DFT results

At the r2SCAN level, Co$_3$Si$_5$ [C2/m] shows a V/N of 11.8 A^3/atom.

According to r2SCAN, GaAlP2 [R3m] has a V/N of 20.4 A^3/atom.

At the MACE-MPA-0 (machine-learned potential) level, Sn$_2$HgZn$_2$Te$_5$ [R3m] shows a V/N of 36.9 A^3/atom.

According to r2SCAN, Cs$_4$KF$_5$ [I4/m] has a V/N of 25.5 A^3/atom.

According to MEAM (force field), aluminium nitride [P4$_2$/mnm] (+3% [110] uniaxial strain) has a V/N of 11.0 A^3/atom. Experiment gives unstrained AlN (P63mc) a volume of 10.43 Å³/atom (diffraction).

According to r2SCAN+rVV10, TiPt2S6 [P-31m] has a V/N of 19.7 A^3/atom.

According to HSE12s, V$_5$Pt [Cmmm] has a V/N of 13.2 A^3/atom.

According to HISS+SOC, La$_6$LuScO$_2$ [Fm$\bar{3}$m] has a V/N of 27.7 A^3/atom.

According to HSE06, Sr$_2$CAs$_2$ClBr [Cm] (-0.5% [010] uniaxial strain) has a V/N of 29.8 A^3/atom.

According to r2SCAN, Zr$_4$ON$_3$ [R$\bar{3}$m] has a V/N of 12.1 A^3/atom.

At the PET-MAD-S 1.6 (machine-learned potential) level, SrInBi$_2$ [C2/m] shows a V/N of 31.2 A^3/atom.

According to r2SCAN+SOC, TiPt$_2$Ga [P6$_3$/mmc] has a V/N of 16.0 A^3/atom.

According to r2SCAN, Sr$_3$AlSi$_3$ [C2/m] has a V/N of 26.2 A^3/atom.

According to r2SCAN+rVV10, Hg$_2$InBr [Cmcm] has a V/N of 28.3 A^3/atom.

According to HSE12, L10 MnRh has a V/N of 14.7 A^3/atom. When it is measured, the volume is 13.75 Å³/atom (diffraction).

According to r2SCAN, V4Al [Fmmm] has a V/N of 13.6 A^3/atom.

At the LDA level, Sc$_3$As$_2$Se [P$\bar{3}$m1] (+1.5% [11$\bar{2}$0] uniaxial strain) shows a V/N of 19.4 A^3/atom.

At the r2SCAN level, In$_3$Al$_3$Sb$_5$As [P3m1] shows a V/N of 31.1 A^3/atom.

At the HSE06 level, iron monoxide [P4$_2$/mmc] (remark: not the ground state; doubtful: it relaxed to a cell whose proportions differ from the given one's by over 8%) shows a V/N of 12.3 A^3/atom. As measured, FeO (R-3m) has a volume of 10.07 Å³/atom (8 K, diffraction).

At the r2SCAN level, CuScZrSe$_4$ [Imma] shows a V/N of 23.3 A^3/atom.

According to r2SCAN+rVV10, RbLiPb$_2$Cl$_6$ [R3] has a V/N of 29.6 A^3/atom.

According to HSE06, TaRh [P4/mmm] has a V/N of 15.5 A^3/atom.

According to r2SCAN+rVV10, C4H5NO2S2 [P212121] has a V/N of 10.6 A^3/atom. Measurements on it find a volume of 11.33 Å³/atom (296 K, diffraction).

According to PBEsol, Ca$_2$BiNbO$_6$ [C2/m] has a V/N of 13.8 A^3/atom.

According to PET-OMat-S (machine-learned potential), NaBa$_4$B$_3$N$_6$ [Im$\bar{3}$m] has a V/N of 18.2 A^3/atom. Measurements on it find a volume of 17.72 Å³/atom (diffraction).

According to r2SCAN, Y$_3$ScAu$_4$ [P4/mmm] has a V/N of 22.1 A^3/atom.

According to r2SCAN, HfRuPtZn [F$\bar{4}$3m] has a V/N of 15.5 A^3/atom.

According to r2SCAN, Zn4HfN4 [R-3m] has a V/N of 12.4 A^3/atom.

At the r2SCAN level, HfTaO3N [P21] shows a V/N of 11.2 A^3/atom.

At the LAK level, GaAlSe$_2$ [I4/mcm] shows a V/N of 25.9 A^3/atom.

According to PET-MAD-S 1.6 (machine-learned potential), Rb$_2$Mg$_2$H$_4$ClF [I4/mmm] has a V/N of 16.1 A^3/atom.

At the r2SCAN level, Ca2Ag3In2 [C2/m] shows a V/N of 24.1 A^3/atom.